Simulation summary

Calculations on LaRhGe (lanthanum rhodium germanide) (I4₁md) with PBEsol, harmonic yield a ratio of upper to lower edge frequency of the lowest phonon band gap (PBEsol, 1 if no gap) of 1.28, a PBEsol zero-point energy of 22.9 meV/atom and a phonon entropy at 298 K calculated with the PBEsol functional of 127.5 J/(mol K).
Calculations on CsCl-type RhAl (under 6 GPa) with DFT (PBEsol) yield a mean linear expansion coefficient α at room temperature of 7.422 ×10⁻⁶ K⁻¹, a Grüneisen γ(300 K) of 1.864, a heat capacity Cp at room temperature of 44.74 J/(mol K) and a third-law entropy at 298.15 K of 47.86 J/(mol K).
With PET-MAD, harmonic (on a structure that the potential relaxed and DFT didn't), we obtain for Ta₃O₄ (tantalum oxide) (P1̄) an upper-to-lower edge frequency ratio of the lowest phonon band gap (machine-learning potential, 1 if no gap) of 1.28, a MLIP zero-point energy E_ZPE of 57.2 meV/atom, a S_vib (298 K, MLIP) of 155.4 J/(mol K) and a harmonic heat capacity at 298 K by a learned potential of 142.1 J/(mol K).
With a learned potential, quasi-harmonic to first order, at constant pressure, on a structure that the potential relaxed and DFT didn't, we obtain for LiNiO₂ (lithium nickel oxide) (C2/m) a molar heat capacity Cp at room temperature using a machine-learning force field of 76.4 J/(mol K).
Calculations on ordered Cd₀.₅Hg₀.₅S (Cm) with DFT (PBEsol) yield a mean linear expansion coefficient α at room temperature of 2.329 ×10⁻⁶ K⁻¹, a Grüneisen γ(300 K) of 0.276, a heat capacity Cp at room temperature of 46.66 J/(mol K) and a third-law entropy at 298.15 K of 80.36 J/(mol K).
Experiment gives Cu0.75Au0.25 (Pm-3m) at ambient pressure a heat capacity of 24.5 J/(mol K) (298.15 K, isothermal calorimetry) and a standard entropy of 37.15 J/(mol K) (S(298.15 K) - S(0) from isothermal calorimetry). Experiment gives AuCu3 (AuCu3 I, ordered, Pm-3m) at ambient pressure a linear thermal expansion coefficient of 15.9 10⁻⁶/K (293 K). With DFT (PBEsol), we obtain for auricupride (AuCu₃) (under 12 GPa) a lowest zone-center optical phonon frequency (negative if imaginary) of 142.4 cm^-1, a mean linear expansion coefficient α at room temperature of 9.760 ×10⁻⁶ K⁻¹, a Grüneisen γ(300 K) of 2.113, a heat capacity Cp at room temperature of 96.16 J/(mol K) and a third-law entropy at 298.15 K of 129.80 J/(mol K).
Measurements on GaSb (F-43m) find a linear thermal expansion coefficient of 6.9 10⁻⁶/K (zincblende, 300 K), a Grüneisen parameter of 0.75 (high-temperature value, thermal expansion), a heat capacity of 49.379 J/(mol K) and a standard entropy of 76.1 J/(mol K) (298 K). With DFT (PBEsol), we obtain for zinc-blende GaSb (F-43m) a mean linear expansion coefficient α at room temperature of 6.481 ×10⁻⁶ K⁻¹, a Grüneisen γ(300 K) of 0.730, a heat capacity Cp at room temperature of 47.80 J/(mol K) and a third-law entropy at 298.15 K of 77.34 J/(mol K).
With PBEsol, quasi-harmonic to first order, at constant pressure, with the electrons' part, if any, we obtain for Lu2O2(SO4) (C2/c) a heat capacity at constant pressure at 300 K by PBEsol of 162.9 J/(mol K).
Calculations on GaZr₂GeTe₂ (P4̄m2) with PBEsol, harmonic yield a ratio of upper to lower edge frequency of the lowest phonon band gap (PBEsol, 1 if no gap) of 1.04, a PBEsol zero-point energy of 28.3 meV/atom and a phonon entropy at 298 K calculated with the PBEsol functional of 207.6 J/(mol K).
With PET-OMAD-S (machine-learned potential), we obtain for NbP (niobium phosphide) (I4₁md) (under 3 GPa) a lowest zone-center optical phonon frequency (negative if imaginary) of 174.0 cm^-1, a mean linear expansion coefficient α at room temperature of 6.612 ×10⁻⁶ K⁻¹, a Grüneisen γ(300 K) of 1.601, a heat capacity Cp at room temperature of 43.34 J/(mol K) and a third-law entropy at 298.15 K of 44.18 J/(mol K).
As measured, AlN (P63mc) at ambient pressure has a linear thermal expansion coefficient of 4.2 10⁻⁶/K (along c, 293 to 1073 K) and a heat capacity of 30.2 J/(mol K) (ceramic, 300 K). As measured, AlN (wurtzite, P63mc) at ambient pressure has a linear thermal expansion coefficient of 4.8 10⁻⁶/K (ceramic, 298 to 873 K) and a linear thermal expansion coefficient of 5.3 10⁻⁶/K (in the basal plane, 293 to 1073 K, X-ray diffraction). With DFT (PBEsol), we obtain for wurtzite AlN (P63mc) (at 20 GPa) a lowest zone-center optical phonon frequency (negative if imaginary) of 234.6 cm^-1, a mean linear expansion coefficient α at room temperature of 1.570 ×10⁻⁶ K⁻¹, an α⊥c(300 K) of 2.006 ×10⁻⁶ K⁻¹, an αc at room temperature of 0.696 ×10⁻⁶ K⁻¹, a Grüneisen γ(300 K) of 0.531 and a heat capacity Cp at room temperature of 28.20 J/(mol K).
With DFT (PBEsol), we obtain for SrZn2As2 (P-3m1) a third-law entropy at 298.15 K of 187.15 J/(mol K).